MACE-MPA-0 (machine-learned potential) run on UReB3 in P6_3/mmc, no. 194, +1.6% [11-20] uniaxial strain finished: volume per atom = 11.6 Å^3/atom; vs measured: unstrained UReB3 (P63/mmc): volume 11.40 Å³/atom (diffraction)
EAM (force field) run on Ta3W2Mo in P4/mmm, no. 123 finished: lowest optical phonon frequency at Γ (imaginary shown as negative) = 79.56 cm-1
DFT-PBEsol run on MgZn3S2Se2 in R3m, -0.5% uniaxial strain along [0001] finished: lowest optical phonon frequency at Γ (imaginary shown as negative) = 43.27 cm-1, mean electronic dielectric constant ε∞ = 6.100, long-wavelength index of refraction (isotropic average) = 2.470, refractive index difference ne − no = -0.023
DFT-HSE06 run on K2Co3V2O8(OH)2 in C2/m, no. 12 finished: calculated bandgap energy = 3.87 eV
r2SCAN+rVV10 run on C12H19N3O3 in P2_1, no. 4 finished: calculated direct band gap = 4.46 eV
r2SCAN and HSE06 run on Sr2Mn2OSe2F2 in I4/mmm finished: frequency ω of the strongest infrared-active mode = 433 cm-1, maximum IR mode intensity = 1560 km/mol, total intensity of the IR-active modes = 3963 km/mol, highest infrared-active longitudinal optical mode frequency = 500 cm-1
BEEF-vdW run on MgHgZnCdS4 in Cm, no. 8 finished: hole effective mass (harmonic mean over directions) = 0.340 mₑ
r2SCAN+rVV10 run on RuAl(110) in contact with W2C(111) (ζ-Fe2N type) finished: separation work = 3.67 J m-2, W_adh (upper limit 2 × metal surface energy) = 3.67 J m-2, contact angle = 68.9 degrees, equilibrium interfacial distance d0 = 1.79 Å
DFT-r2SCAN run on nisbite (NiSb2) finished: compression modulus = 96 GPa
r2SCAN+U shifted to the HSE06 gap run on Fe3TeO8 in P2, no. 3 finished: calculated absorption onset energy minus bandgap = 0.10 eV, E_onset (direct absorption, α = 10/μm) = 1.60 eV, absorption coefficient at 589 nm from direct transitions = 22 per μm, ideal solar cell efficiency for a 0.5 μm thick absorber with direct absorption only = 29.4 %
DFT-r2SCAN run on Ni8P in I4/mmm finished: unscreened plasma energy of the conduction electrons = 4.70 eV, lowest principal unscreened plasma frequency = 4.62 eV, lowest plasmon excitation energy = 14.77 eV, plasmonic quality factor −ε1/ε2 at 633 nm = 0.59, solar absorptance of an opaque sample = 30 %, luminous transmittance of a 10 nm thick film = 20 %
DFT-HSE06 run on LaRhPtSi2 in P4/nmm finished: electronic DOS in a window of about ±0.2 eV centered on the Fermi energy = 0.276 states/eV per atom